Calculated properties

We ran DFT (r2SCAN) on tetragonal Co1 Ti2 V1 in P4/mmm and found that its Ti–Co nearest-neighbor distance is 2.61 Å and its Ti–V nearest-neighbor distance is 2.71 Å.

We ran DFT (r2SCAN) on the (100) facet of monoclinic Cs2 Na3 O4 Tl1 in P21/c (terminated by Na over Na and 2 Cs) and found that its surface energy per unit area is 0.3 J/m2.

When orthorhombic Ce1 Mg1 Rh1 Ru1 in Pmmm is calculated with DFT (r2SCAN), the reflectivity at 450 nm is 52 %, the reflectivity at 550 nm is 55 %, the reflectivity at 633 nm is 55 % and the reflectivity at 650 nm is 55 %.

We ran DFT (r2SCAN) on Cu3PS4 in I-42m (remark: signs depend on the cell's orientation) and found that its piezoelectric polarisation per unit strain, e14 is -0.16 C m⁻² and its piezoelectric polarisation per unit strain, e36 is -0.12 C m⁻².

We ran r2SCAN+U+rVV10 on monoclinic Cl8 Cr1 Na2 Tl1 in P2/m and found that its distance to the convex hull is 39 meV per atom, its mass per unit volume is 3.38 g/cc and its formation energy E_f calculated with spin–orbit coupling (SOC) is -1.412 eV atom⁻¹.

We ran r2SCAN + spin-orbit coupling on hexagonal Ca1 Sn1 Zn1 in P63/mmc (remark: The undoped crystal's own electrons and holes change the coefficient by 10 μV/K or more up to 10²⁰ per cm³ at 300 K, up to 10²⁰ at 600 K and up to 10²⁰ at 900 K, and the second set's often at heavier doping and lower temperature too. Those values, of which some even have their sign reversed, hang on the overlap, and on giving electrons and holes the same relaxation time. r2SCAN can close a real gap. HSE06 gives these bands no gap) and found that its Seebeck coefficient along a at zero doping and T = 300 K is -31 μV/K, its Seebeck coefficient along a at zero doping and T = 600 K is -45 μV/K, its Seebeck coefficient along a at zero doping and T = 900 K is -48 μV/K, its intrinsic Seebeck coefficient along the c axis at room temperature is -46 μV/K, its intrinsic Seebeck coefficient along the c axis at 600 K is -109 μV/K and its intrinsic Seebeck coefficient along the c axis at 900 K is -113 μV/K.

We ran r2SCAN+D3(BJ) on cadmium substituting for silver (Cd_Ag) (3-fold site) in monoclinic Ag3 Ca2 O6 Ru1 in C2/m (sublattice concentration 1/9) (remark: not the ground state) and found that its total spin magnetic moment of the cell is 8 μB and its maximum atom-resolved spin moment is 1.729 μB.

When monoclinic Cu1 Ta1 Te2 in P21/m is calculated with DFT (r2SCAN), the volume-normalized absorption cross section of a small nanosphere in water (400–700 nm) is 7.7 μm²/μm³ and the volume-normalized absorption cross section of a small nanosphere in water (700–1350 nm) is 4.0 μm²/μm³.

We ran DFT (r2SCAN) on orthorhombic Cr1 O4 Pd1 in Cmmm (at 300 kelvin) and found that its a-axis phonon thermal conductivity κ_ph is 27 W/(m·K), its b-direction phonon thermal conductivity k_ph is 32 W/(m·K) and its κ_L along c is 58 W/(m·K).

When tetragonal In1 Mg1 Pd1 in I4mm is calculated with DFT (r2SCAN), the density of states at the Fermi level is 0.27 per eV per atom.

When a hydrogen–zinc defect pair (H_i–Zn_Sn) in cassiterite (tin dioxide) is calculated with hybrid DFT (HSE06) (remark: the host may rearrange around Zn_Sn–H_i(+1)), the (0/+) level relative to the valence band maximum is 0.72 eV and the (0/+) level's depth below the conduction band minimum is 2.12 eV.

When rhombohedral Au7 Bi2 in R-3m is calculated with DFT (r2SCAN), the reflectivity at 450 nm is 55 %, the reflectivity at 550 nm is 57 %, the reflectivity at 633 nm is 64 % and the reflectivity at 650 nm is 65 %.

Measurements on FeCr2O4 (Fddd) find a band gap of 2.5 eV (single crystal, 10 K, optical conductivity onset from reflectivity). We ran r2SCAN+U on CaTi2O4-type iron chromite and found that its calculated band-gap energy is 1.6 eV.

When HgZnI4 in I-4 is calculated with TASK, the calculated E_g^dir − E_g (TASK) is 0.00 eV.

When a neutral Fe vacancy in marcasite FeTe2 in Pnnm (Fe-rich) is calculated with DFT (r2SCAN), the E_f is 1.0 eV.

We ran DFT (r2SCAN) on monoclinic hafnium tetrafluoride in P21/c (at 300 kelvin) and found that its median MFP of heat-carrying phonons is 24 nm, its thermal-conductivity-weighted median phonon group velocity is 2.9 km s⁻¹ and its median relaxation time of heat-carrying phonons is 7.8 ps.

When a neutral rhodium vacancy (V_Rh) (next to 1 Au and 6 La) in rhombohedral Au1 Co1 La6 Rh2 in R3 (30-atom simulation cell, with respect to the elemental phases) is calculated with TM (remark: doubtful: it includes the strain energy of another functional's geometry), the E_f is 1.3 eV.

When BaCaMgWN4 in P-1 is calculated with DFT (r2SCAN), the mass per unit volume is 5.96 g/cc, the formation energy with respect to competing phases is 29 meV per atom and the cohesive energy E_c is 5.27 eV atom⁻¹.

When the (011) facet of orthorhombic C1 Pb1 Zr3 in Cmcm is calculated with DFT (r2SCAN), the surface energy per unit area is 1.6 J/m2.

When Ti6SiC4 in Cmcm is calculated with DFT (r2SCAN), the Ti–C nearest-neighbor distance is 2.06 Å and the Ti–Si nearest-neighbor distance is 2.54 Å.

We ran r2SCAN+rVV10 on trigonal Cl7 O1 Sc3 in P3m1 and found that its distance to the convex hull is 51 meV per atom, its cohesive energy E_c is 4.93 eV atom⁻¹ and its mass per unit volume is 2.61 g/cc.

When tetragonal In2 Pd1 in I4/mcm is calculated with DFT (PBEsol) (remark: without LO-TO splitting), the highest-frequency Γ mode without LO–TO splitting is 208 cm⁻¹.

We ran DFT (r2SCAN) on TiNb3 in P4/mmm and found that its hyperbolic spectral bandwidth Δ(ħω) is 0.00 eV and its average interband dielectric loss factor ε″ over the 800–2500 nm band is 44.

When TiIrBi in F-43m is calculated with Meep, on r2SCAN with the gap of HSE06, the ER of the wire-grid polarizer (WGP) at 365 nm is 33.1 dB and the pass-axis transmittance of the wire grid at 365 nm is 64 %.